DFT results

We ran r2SCAN meta-GGA on GdRu2P2 (I4/mmm) and found that its field gradient Vzz (Gd) is -7.42 ×10²¹ V/m², its field gradient's asymmetry (Gd) is 0.00, its quadrupole coupling size (Gd) is 228 MHz, its highest NQR line (Gd) is 114 MHz, its field gradient Vzz (Ru) is 0.49 ×10²¹ V/m² and its field gradient's asymmetry (Ru) is 0.00.
When C$_{2}$P$_{2}$Ti$_{3}$V (P3m1, no. 156) is calculated with DFT (PBEsol), the lowest optical phonon at the zone centre (negative if imaginary) is 163.1 cm⁻¹, the resistivity from phonons at 300 K (in the basal plane) is 61.43 μΩ cm, the resistivity from phonons at 300 K (along c) is 42.83 μΩ cm, the electron-phonon coupling constant λ is 0.575 and the electrons' mean free path at 300 K is 3.551 nm.
We ran HSE06 hybrid DFT on LiNb3O8 (C2/c) and found that its calculated least direct gap is 4.45 eV and its calculated band gap with spin-orbit coupling is 4.37 eV. When LiNb3O8 (P21/c) is measured, the band gap is 3.76 eV (powder, diffuse reflectance).
We ran DFT (PBEsol) on GaSbTeZn (R3m, no. 160) and found that its lowest optical phonon at the zone centre (negative if imaginary) is 40.92 cm⁻¹, its mean lattice thermal conductivity at 300 K is 15.33 W/(m K), its lattice thermal conductivity across the c axis at 300 K is 15.46 W/(m K), its lattice thermal conductivity along the c axis at 300 K is 15.08 W/(m K) and its mean lattice thermal conductivity at 300 K with a single isotope of each element is 15.78 W/(m K).
When BiLiSr (Pnma, no. 62) (carriers: holes) is calculated with HSE06 without spin-orbit coupling, at 300 K, the density-of-states mass of the holes in HSE06 without spin-orbit coupling is 0.36 mₑ.
When Al$_{5}$Ti$_{2}$ (R$\bar{3}$m, no. 166) is calculated with r2SCAN meta-GGA, the calculated band gap is 0.00 eV.
We ran r2SCAN meta-GGA on Al$_{12}$Ba$_{2}$Pt$_{7}$ (P$\bar{6}$, no. 174) and found that its states at the Fermi level per eV per atom of its element (Ba 5d) is 0.40, its states at the Fermi level per eV per atom of its element (Pt 5d) is 0.19 and its states at the Fermi level per eV per atom of its element (Al 3p) is 0.37.
We ran r2SCAN+rVV10 on Ca$_{4}$S$_{3}$ (R$\bar{3}$m, no. 166) and found that its shear modulus is 29 GPa and its Young's modulus is 72 GPa.
When AlGaN$_{4}$Y$_{2}$ (C2/m, no. 12) (+1% uniaxial strain along [010], other dimensions held) is calculated with r2SCAN meta-GGA, the hole mass (harmonic mean over directions) is 0.553 m_e, the energy relative to the unstrained cell is 1.186 meV/atom and the uniaxial stress, positive in tension is 3.263 GPa.
We ran r2SCAN+rVV10 on CuRe$_{2}$O$_{8}$·4H$_{2}$O (P$\bar{1}$, no. 2) and found that its sizes of spin moments (with spin-orbit coupling, Cu) is 0.75 μB and its net spin moment (with spin-orbit coupling) is 1.00 μB per formula unit.
We ran DFT-LDA on CoCu$_{3}$Mg$_{4}$ (P4/mmm, no. 123) and found that its calculated band gap is 0.00 eV.
When Zr3Zn2Al (P4/mmm) is calculated with r2SCAN meta-GGA, the bulk modulus is 109 GPa.
When the Ti$_{5}$Sn$_{3}$–SiGe(001) interface is calculated with r2SCAN meta-GGA, the interface energy is -0.01 J/m².
We ran HSE06 hybrid DFT on CaInZn$_{2}$ (P4/mmm, no. 123) and found that its lowest optical phonon at the zone centre (negative if imaginary) is 49.94 cm⁻¹.
We ran r2SCAN and HSE06 on Al$_{2}$MnS$_{3}$Se (P1, no. 1) and found that its largest longitudinal e is 0.21 C/m², its largest longitudinal d is 3.3 pC/N, its largest shear d is 8.0 pC/N, its size of hydrostatic d is 0.1 pC/N, its largest longitudinal g is 50.3 mV m/N and its largest thickness coupling k2 is 0.7 %.
We ran DFT (PBEsol) on the Al$_{5}$Sc$_{2}$Zr(100) surface (I4/mmm, no. 139) (8.2 Å film) and found that its work function is 3.91 eV.
When L12 MnNi$_{3}$ (Pm$\bar{3}$m, no. 221) (-2% uniaxial strain along [001]) is calculated with r2SCAN+SOC, the magnetic moment is 1.38 μB per atom. Experiment gives unstrained MnNi3 (Cu3Au(L1_2) type, ordered, Pm-3m) a saturation moment per atom of 1.1 μB (extrapolated to 0 K, highest reported value).
When CaCdSSe (P3m1, no. 156) is calculated with AMSET without the carriers' screening of phonons (r2SCAN's bands fitted to HSE06's, with spin-orbit coupling), the mobility of holes at 900 K by AMSET is 3 cm²/(V s), the peak power factor with holes at 900 K by AMSET is 5.9 μW/(cm K²), the Seebeck coefficient with 10¹⁹ holes per cm³ at 900 K by AMSET is 500 μV/K, the peak figure of merit with holes at 900 K for an assumed lattice is 0.41, the mobility of holes at 900 K by AMSET along the second-best axis is 1 cm²/(V s) and the rate at which polar phonons scatter holes in the pure crystal at 900 K is 546.0 per ps.
When Ag$_{3}$Ca$_{2}$Ge$_{4}$In (P$\bar{4}$m2, no. 115) is calculated with r2SCAN meta-GGA, the wavelength (dip in reflectance) is 570 nm and the reflectance (dip in reflectance) is 46 %.
We ran r2SCAN meta-GGA on Sn-119 Moessbauer spectrometry of Au$_{3}$PdSn$_{4}$ (P2/c, no. 13) and found that its mean isomer shift against CaSnO3 or SnO2 is 2.34 mm/s.
When H$_{4}$TiV (R$\bar{3}$m, no. 166) is calculated with r2SCAN meta-GGA, the formation energy is -0.40 eV per atom.
When ScY$_{2}$Zn$_{2}$ (P4/mbm, no. 127) is calculated with r2SCAN meta-GGA, the states at the Fermi level per eV per atom of its element (Y 4d) is 0.93, the states at the Fermi level per eV per atom of its element (Sc 3d) is 1.19 and the states at the Fermi level per eV per atom of its element (Zn 3d) is 0.010.
When ZrTiIn2 (P4/mmm) is calculated with r2SCAN meta-GGA, the unscreened plasma energy of free electrons is 3.92 eV, the least unscreened plasma energy over polarisations is 2.63 eV, the lowest plasmon is 13.84 eV, the sunlight absorbed by an opaque piece is 46 %, the daylight through a 10 nm film is 29 % and the width of hyperbolic range is 0.00 eV.
When PdSi$_{4}$Zr$_{4}$ (C2/m, no. 12) is calculated with PET-OMat-S (machine-learned potential), the bulk modulus is 141 GPa.
We ran r2SCAN+rVV10 on the hexagonal AuSn(0001)/cubic SrO(100) interface and found that its shortest distance across is 2.18 Å and its interface dipole is 2.00 eV.
When Y2AuAl (Amm2) is calculated with r2SCAN meta-GGA, the reflectance (450 nm) is 39 %, the reflectance (550 nm) is 56 %, the reflectance (633 nm) is 58 % and the reflectance (650 nm) is 58 %.
When aluminum oxyfluoride (AlOF) (P2$_{1}$/c, no. 14) is calculated with r2SCAN meta-GGA, the quadrupole coupling size (O) is 2.87 MHz, the highest NQR line (O) is 0.837 MHz, the field gradient Vzz (F) is 11.0 ×10²¹ V/m² and the field gradient's asymmetry (F) is 0.39.
When AgBr$_{8}$Ga$_{2}$ (C2/m, no. 12) is calculated with r2SCAN+rVV10, the energy above hull is 4 meV/atom, the cohesive energy is 2.66 eV/atom and the density is 4.15 g/cm³.
When CSiW$_{2}$ (Pmn2$_{1}$, no. 31) is calculated with r2SCAN+SOC, the density of states within about 0.2 eV of the Fermi level is 0.452 states/eV per atom.
We ran HSE06 hybrid DFT on the AsO$_{8}$Sc$_{2}$V(101) surface (I$\bar{4}$m2, no. 119) (top layer Sc, then 2 O, O and OAs, from the bulk band edges) and found that its surface ionization energy is 7.78 eV.
We ran r2SCAN meta-GGA on the Li$_{5}$NbO$_{5}$(100) surface (C2/m, no. 12) and found that its surface energy is 0.76 J/m².
When a random alloy of LaV0.75Y0.25O3 (Pnma) is calculated with r2SCAN+U, the mean sizes of spin moments in atomic spheres (V) is 1.49 μB.